DFT results

Q: What does r²SCAN+rVV10 give for ThGeTe (I4/mmm)?
A: The ΔEf is -1.15 eV per atom.

Q: What does r²SCAN give for Rh2Sb2Sr (P4/nmm)?
A: The ΔEf is -0.78 eV per atom.

Q: What does r²SCAN give for AuMgO3Y (P63mc)?
A: The ΔEf is -2.58 eV per atom.

Task: estimate the r²SCAN result for TlSc(BO3)2 (R-3).
Answer: ΔEf -2.50 eV per atom

Task: estimate the r²SCAN+U result for FHOV (P212121).
Answer: ΔEf -2.10 eV per atom

Task: estimate the r²SCAN result for AgNp4O12 (P-1).
Answer: ΔEf -2.79 eV per atom

Q: What does r²SCAN give for Ge8Si5Sn (Cm)?
A: The ΔEf is 0.04 eV per atom.

Q: What does r²SCAN give for Li2PtO2 (Immm)?
A: The ΔEf is -1.47 eV per atom.

Task: estimate the r²SCAN+U+rVV10 result for Cl8Cu3Ni (C2/m).
Answer: ΔEf -0.81 eV per atom

Task: estimate the r²SCAN result for Ca2O10Si2TiZr (P-1).
Answer: ΔEf -3.38 eV per atom

Task: estimate the r²SCAN result for GeNb7 (Pm-3).
Answer: ΔEf -0.17 eV per atom

Task: estimate the PBEsol result for Ag2Sn2Sr (P4/nmm).
Answer: ΔEf -0.39 eV per atom

Q: What does HSE06 give for zinc-blende BeS (F-43m)?
A: The ΔEf is -1.19 eV per atom.
Experiment gives BeS (F-43m) a formation enthalpy of -233 kJ/mol (298 K, thermochemical tables).

Task: estimate the r²SCAN result for ScMnRu2 (P4/mmm).
Answer: ΔEf -0.33 eV per atom

Q: What does r²SCAN+rVV10 give for Br6CdSn2 (P-31m)?
A: The ΔEf is -1.06 eV per atom.

Q: What does r²SCAN give for Al3Cu4Ti (I4/mmm)?
A: The ΔEf is -0.24 eV per atom.